Calculated properties

r²SCAN shifted to the HSE06 gap gives Sr2MgMoO6 (P21/c) an onset of direct absorption at 1 per μm of 3.81 eV, a computed onset above band gap of 0.25 eV, an onset of direct absorption at 10 per μm of 4.16 eV, a direct absorption at 589 nm of 0.00 per μm and an efficiency of an ideal solar cell 0.5 μm thick by direct absorption of 0.4 %. r2SCAN gives orthorhombic Mo3Sc2O12 a gap slope with pressure of 73.0 meV/GPa, a computed gap slope with log volume of -2.22 eV, a computed least direct gap slope with log volume of -2.36 eV and a hydrostatic bulk modulus of 30.4 GPa. r²SCAN+rVV10 with HSE06 band edges predicts that Fm-3m Au(100) on Fm-3m PbSe(100), fit 2 (remark: this method failed a lab check: a barrier's change between two metals on one substrate) has a hole barrier of 0.247 eV. HSE06 predicts that Na2Y2ZrSe6 (C2/m) has a computed least direct gap of 2.61 eV, a computed band gap with spin-orbit coupling of 1.95 eV and a computed least direct gap with spin-orbit coupling of 2.59 eV. r2SCAN gives Co2Ca4SrN4 (P4/ncc) a net magnetic moment of 0.00 μB per atom. MACE-MPA-0 (machine-learned potential) gives Ga2MgO4 (Cmcm) a shear modulus (Hill average) of 78.68 GPa, a Young's modulus (Hill average) of 205.1 GPa, a Poisson's ratio (Hill average) of 0.303, a longitudinal speed of sound in a polycrystal of 7.078 km/s, a transverse speed of sound in a polycrystal of 3.760 km/s and an elastic Debye temperature of 586.4 K. PET-OMat-S (machine-learned potential) gives KMnTe2 (I-4m2) a lowest optical phonon at the zone centre (negative if imaginary) of 45.82 cm⁻¹. r²SCAN+rVV10 predicts that RuZn3Hg8Te12 (P1) has a density of 7.38 g/cm³, an energy above competing phases of 104 meV/atom, a cohesive energy of 2.16 eV/atom and a states at Fermi level of 0.12 per eV per atom. optB86b-vdW gives Si2Te (P2/c) a net magnetic moment of 0.00 μB per atom. r2SCAN gives Tl2B4O5(OH)4·H2O (P-1) a nearest neighbours (H–O) of 0.97 Å, a nearest neighbours (B–O) of 1.36 Å and a nearest neighbours (Tl–O) of 2.76 Å. HSE06 predicts that ErPmK2Te4 (P2/m) (remark: 4f levels left out) has a computed band gap of 1.86 eV. r²SCAN+U gives Cs3K2PuF9 (P-3m1) an electrons per atom (filled shells, Pu 5f) of 4.7, a band centre from the valence band top (filled shells, Pu 5f) of -1.19 eV, an electrons per atom (filled shells, F 2p) of 5.7 and a band centre from the valence band top (filled shells, F 2p) of -2.15 eV. r2SCAN predicts that RuNiSrB2 (I-4m2) has a volume of 15.1 Å³ per atom. r²SCAN + SOC gives Pd2FeV (P4/mmm) an orbital moments (spins along c, V) of -0.027 μB, an orbital moments (spins along c, Pd) of 0.014 μB and an orbital moments (spins along a, V) of -0.012 μB. r²SCAN with HSE06 band edges gives a boron monovacancy in Li4CaB2O6 (Pnnm) a transition level above valence band (-1/-2) of 3.50 eV, a transition level below conduction band (-1/-2) of 3.18 eV, a transition level above valence band (-2/-3) of 3.75 eV and a transition level below conduction band (-2/-3) of 2.94 eV. HSE06 predicts that CoLi6F8 (Fm-3m) has a computed least direct gap of 5.04 eV. r2SCAN predicts that Zn3Mg5 (P63/mcm) has a width of hyperbolic range of 0.00 eV and a mean interband ε2 from 800 to 2500 nm of 102. r²SCAN with HSE06 band edges gives fluorine at the oxygen position in TiIn2O5 (Pnma) (4c site (0.37, 0.25, 0.15), most favorable growth conditions for this defect) a formation energy with Fermi level at valence band top (charge +1) of -3.15 eV and a formation energy with Fermi level at valence band top (charge 0) of 0.53 eV. OFR2 gives tetragonal IrTi a volume of 14.7 Å³ per atom. As measured, it has a volume of 15.21 Å³/atom (diffraction). HSE06 + SOC gives electrons in SbSeO3F (P21/m) a Seebeck coefficient at 600 K (doping 1e+18 per cm³) of -742 μV/K, a Seebeck coefficient at 600 K (doping 1e+19 per cm³) of -544 μV/K, a Seebeck coefficient at 600 K (doping 1e+20 per cm³) of -346 μV/K and a Seebeck coefficient at 600 K (doping 1e+21 per cm³) of -154 μV/K. r2SCAN predicts that Cs2SeF6 (P-3m1) has an electron density of states mass of 2.0 m_e, an effective density of conduction states at 300 K of 7e+19 per cm³, a distance to the next conduction band of 0.57 eV, a hole mass of 15 m_e, a hole density of states mass of 23 m_e and an effective density of valence states at 300 K of 2.8e+21 per cm³. r2SCAN gives Sr2LiAtO6 (C2/m) a distance to the next valence band of 0.09 eV. HSE06 predicts that AgRuNi2C (P4/mmm) (on the lattice of MgRuNi2C) has a density of states within about 0.2 eV of the Fermi level of 0.340 states/eV per atom, a spin polarisation near the Fermi level of -35.54 % and a largest spin moment on one atom of 0.562 μB. r2SCAN predicts that MoEuO4 (I41/a) (remark: may be too low, without LO-TO splitting) has a highest phonon frequency of 829 cm-1. r²SCAN+U predicts that MnNa3F7 (Cm) has an electron mass (along b) of 6.5 m_e, an electron mass (along a) of 7.2 m_e and an electron mass (normal to the ab plane) of 14 m_e. r²SCAN+rVV10 gives Zn2AlNS2 (Cmc21) a computed smallest direct gap of 2.955 eV. r²SCAN+U+rVV10 gives AlCrCl6 (C2) an electron mass (at 6° from [101]) of 3.9 m_e, an electron mass (along b) of 9.4 m_e and an electron mass (at 7° from [10−1]) of 30 m_e. PBEsol + SOC predicts that TiZrSbP (P63mc) has a superconducting temperature at other mu star (0.10) of 0.00 K and a superconducting temperature at other mu star (0.16) of 0.00 K. r2SCAN gives TmRu4B4 (I41/acd) an interband ε2 (0.5 eV) of 35, an interband ε2 (0.75 eV) of 20, an interband ε2 (1 eV) of 30, an interband ε2 (1.25 eV) of 35, an interband ε2 (1.5 eV) of 31 and an interband ε2 (2 eV) of 28. HSE06 + SOC predicts that electrons in inverse perovskite SnSr3O has a Seebeck coefficient at 600 K (doping 1e+18 per cm³) of -21 μV/K, a Seebeck coefficient at 600 K (doping 1e+19 per cm³) of -113 μV/K and a Seebeck coefficient at 600 K (doping 1e+20 per cm³) of -87 μV/K. r²SCAN with HSE06 band edges gives Sm on Sr's site in SrSc2S4 (Pnma) (in the growth that favours it most) a formation energy with Fermi level in mid gap of -0.76 eV. r2SCAN gives CsIO3 (Pmn21) an electron Frohlich coupling of 3.08, an electron polaron binding of 93 meV, an electron polaron mass of 1.3 m_e, a hole Frohlich coupling of 3.73, a hole polaron binding of 114 meV and a hole polaron mass of 2.3 m_e.